Computed values

Within r2SCAN+D3(BJ), PtTa2S4Se2 (space group C2/m) is found to have an average DOS within approximately ±0.2 eV of the Fermi level of 0.154 states/eV per atom.
Co4MnS8 (space group No. 12) (T/K = 300) was studied in r²SCAN, where its size of cubic forces relative to harmonic forces in per cent for classical thermal motion equals 17, its percentage share of four-phonon interactions in the scattering of heat-conducting phonons equals 4 and its Wigner coherence term as a percentage of total κL equals 2.
Within r²SCAN, Heusler Fe2MnSi is found to have a site magnetic moment (max.) of 2.76 Bohr magnetons, a volume magnetization μ0M of 0.00 T, a magnitude of the spin polarization at the Fermi level of 0.00 % and a ferromagnetic stabilization energy relative to the lowest competing magnetic order of -50 meV per magnetic atom. In the lab, it shows a saturation moment per atom of 0.4625 μB (2 K, spontaneous magnetization).
Within r²SCAN, a neutral missing strontium atom (V_Sr) in Sr5Al9 (space group No. 166) (3a position, fractional coordinates 0, 0, 0, strontium-rich environment) is found to have a formation energy without structural relaxation of 2.13 eV.
KPuTiO6 (space group No. 163) was studied in r2SCAN+U, where its net spin moment equals 0.11 μB/atom.
Within r²SCAN, Sr2CuNSe (space group No. 123) is found to have a principal EFG component Vzz at the Sr site of -14.9 ×10²¹ V/m², a Sr quadrupolar asymmetry parameter ηQ of 0.37, an absolute value of eQV_zz/h at the strontium nucleus of 110 MHz, a Sr NQR frequency ν_NQR (highest line) of 18.1 MHz, a principal EFG component Vzz at the Cu site of -9.52 ×10²¹ V/m² and a Cu quadrupolar asymmetry parameter ηQ of 0.00.
YAuSe2 (space group Pmn21) was studied in r2SCAN+rVV10 and r2SCAN, where its elastic modulus c44 equals 35.6 GPa, its elastic modulus c55 equals 12.6 GPa and its elastic modulus c66 equals 30.5 GPa.
Within r²SCAN, Co2NiRhAl4 (space group No. 166) is found to have a cell volume per atom of 12.2 Å3/atom.
Nb2NiGa3 (space group No. 194) was studied in r²SCAN, where its CIE 1976 lightness equals 78, its a* (CIELAB colour) equals -1, its b* (CIELAB color) equals 4 and its chroma (C*ab) equals 4.
MgZnAl (space group No. 74) was studied in r²SCAN, where its wavelength of the reflectance dip equals 570 nm and its dip reflectance equals 79 %.
Within r²SCAN, SrMo2O4(AsO4)2 (space group P21/c) is found to have an average on-site force constant of Sr of 64 N/m, an average on-site force constant of Mo of 769 N/m, an average on-site force constant of As of 762 N/m and an average on-site force constant of O of 279 N/m.
Within LAK, Sn2Si3Ge3 (space group No. 6) (remark: doubtful: it includes the strain energy of another functional's geometry) is found to have a formation energy from the elements of 0.14 eV atom⁻¹.